r²SCAN gives ZnIn$_2$GaSn$_2$ [Ibam] a worst-axis resistivity scaling figure of merit ρ$_0$ × λ of 12.7 ×10⁻¹⁶ Ω m².
r²SCAN predicts that Sr$_7$Ru$_6$O$_{21}$ [R3] has a density of states at the Fermi energy of 0.076 per eV per atom.
HSE06+SOC gives AgHg$_2$GaS$_4$ [I$\bar{4}$2m] an intrinsic conductivity per unit relaxation time (σ/τ) at T = 900 K of 0.0052 ×10¹⁸ per Ω m s.
r2SCAN with HSE06 band edges gives Sb replacing Sn in Ca$_2$TiSnSi$_2$O$_{10}$ [P$\bar{1}$] a PL FWHM (300 K, hole capture, initial charge 0) of 0.71 eV.
HSE06 predicts that Sr$_3$SnN [P6$_3$/mmc] has a size of the largest magnetic moment inside any tin atomic sphere of 0.36 μB.
r2SCAN with HSE06 band edges gives α-FeSi2 on CdSe(000-1) (remark: this method failed a lab check: a barrier's change between two contacts on one III–V crystal; this method failed a lab check: a barrier's change between two nitrides or other such compounds on Si or Ge) a Φ$_{Bn}$ of 0.46 eV and a Φ$_{Bp}$ of 0.96 eV.
When MnFeB2 (alloy, Pnma) is measured, the saturation moment per atom is 0.6816 μB (magnetometry). r2SCAN+SOC gives MnFeB$_2$ [Pmn2$_1$] a spin contribution to the magnetization of 1.48 T.
r2SCAN+SOC gives Sc$_2$ZnIn [Fm$\bar{3}$m] a ΔE$_f$ of -0.5 eV/atom.
r²SCAN predicts that Rb$_2$KRhF$_6$ [I4/m] has an energy offset between the first and second valence bands of 0.00 eV.
r2SCAN+rVV10 with HSE06 band edges predicts that N replacing Se in GeAsSe [Pnna] (in the growth that favours it most) has a formation energy with the Fermi level at midgap of 2.56 eV.
HSE06 predicts that the (001) surface plane of ordered Sr$_{0.5}$Ca$_{0.5}$O [I4$_1$/amd] (terminated by O over SrCa, from the bulk band edges) has a VBM depth below vacuum of 4.7 eV.
r²SCAN gives HfTaNi$_6$ [P$\bar{6}$m2] a reflectivity (450 nm) of 63 %, a reflectivity (550 nm) of 58 %, a reflectivity (633 nm) of 57 % and a reflectivity (650 nm) of 58 %.